Calculated properties

Ti2B2C in R-3m by r2SCAN -> atomic volume 9.2 A^3/atom
monoclinic Ga3AlO3 in P21/c, No. 14 by r2SCAN -> atomic volume 13.3 A^3/atom
triclinic H2AlCl5 in P1, No. 1 by SevenNet-l3i5+D3(BJ) (machine-learned potential) -> atomic volume 23.1 A^3/atom
cubic Ba2HfMoO6 in Fm-3m, No. 225 by SevenNet-0 (machine-learned potential) -> atomic volume 14.6 A^3/atom
Ba2Sr4As3O2 in I4/mmm by r²SCAN+rVV10 -> atomic volume 28.1 A^3/atom
hexagonal ZrMoC2 in P63/mmc, No. 194 by r2SCAN -> atomic volume 11.4 A^3/atom
hexagonal VSe (vanadium monoselenide) in P63/mmc, No. 194, +1% uniaxial strain parallel to [0001] by MACE-MPA-0 (machine-learned potential) (remark: not the ground state) -> atomic volume 18.0 A^3/atom [expt.: unstrained VSe (P63/mmc): volume 16.59 Å³/atom (diffraction)]
rhombohedral Lu6WO12 in R-3, No. 148 by r2SCAN -> atomic volume 12.8 A^3/atom
W1.25Nb3.75Si3 in I4/mcm, No. 140, random-alloy phase by r2SCAN -> atomic volume 15.5 A^3/atom
monoclinic Sr4Cu2O7 in P21/c, No. 14 by r2SCAN -> atomic volume 13.8 A^3/atom
rhombohedral GaAl4N2As3 in R3m, No. 160, +1.5% (0001) biaxial strain by PET-MAD-S 1.6 (machine-learned potential) -> atomic volume 17.8 A^3/atom
monoclinic Mn3Br8 in C2/c, No. 15 by r²SCAN+U+rVV10 -> atomic volume 27.4 A^3/atom
orthorhombic CaAg2 in Imma, No. 74 by PBEsol -> atomic volume 22.3 A^3/atom [expt.: volume 23.05 Å³/atom (diffraction)]
C2H3AgN4 in C2/c by r²SCAN+rVV10 -> atomic volume 10.0 A^3/atom [expt.: volume 10.51 Å³/atom (298 K, diffraction)]
Ruddlesden-Popper barium orthoplumbate by B3LYP -> atomic volume 18.3 A^3/atom [expt.: volume 17.53 Å³/atom (diffraction)]
Ag7Pb in Fm-3m by PBEsol -> atomic volume 17.9 A^3/atom
orthorhombic La4FeSb2Se10 in Pbcm, No. 57 by revPBE+D3 (remark: D3 may have made this false) -> atomic volume 24.4 A^3/atom [expt.: volume 25.19 Å³/atom (293 K, diffraction)]
orthorhombic ordered Sc0.5In0.25Ga0.25N in Amm2, No. 38 by r2SCAN -> atomic volume 13.9 A^3/atom
trigonal RbAgNpBr6 in P-31c, No. 163 by r²SCAN+rVV10 -> atomic volume 37.3 A^3/atom
cubic TiFe3 in Fm-3m, No. 225 by r2SCAN -> atomic volume 12.4 A^3/atom
rock-salt zinc oxide in Fm-3m, No. 225 by LDA -> atomic volume 9.4 A^3/atom [expt.: ZnO (P63mc): volume 11.90 Å³/atom (293 K, diffraction)]
ZnBe2Se3 in Cc by r2SCAN -> atomic volume 18.9 A^3/atom
orthorhombic MnAlF5 in Immm, No. 71, +2.4% (100) biaxial strain by r²SCAN+rVV10 -> atomic volume 12.5 A^3/atom [expt.: unstrained MnAlF5 (Cmcm): volume 12.03 Å³/atom (diffraction)]
Li2CdSiSe4 in I-4 by r²SCAN+rVV10 -> atomic volume 23.9 A^3/atom
LaSb2 in P21/c by SevenNet-0 (machine-learned potential) (remark: doubtful) -> atomic volume 30.7 A^3/atom
In3BiPt in Cm by PET-OMat-S (machine-learned potential) -> atomic volume 27.9 A^3/atom
tetragonal Zn2PCl in I-42d, No. 122 by HSE06 -> atomic volume 22.5 A^3/atom
monoclinic ordered Zr0.5Ti0.5Ni in P21/m, No. 11 by r2SCAN -> atomic volume 15.0 A^3/atom
cubic NaCdBi in F-43m, No. 216 by MACE-MPA-0 (machine-learned potential) -> atomic volume 31.0 A^3/atom
monoclinic ordered Ba0.5Sr0.25Ca0.25Se in P2/m, No. 10 by r²SCAN+rVV10 -> atomic volume 31.9 A^3/atom
HfTiW2As4 in Cm by PBEsol -> atomic volume 17.0 A^3/atom
cubic Ba (barium) in Im-3m, No. 229 by PBEsol -> atomic volume 58.1 A^3/atom [expt.: volume 62.50 Å³/atom (5 K, diffraction)]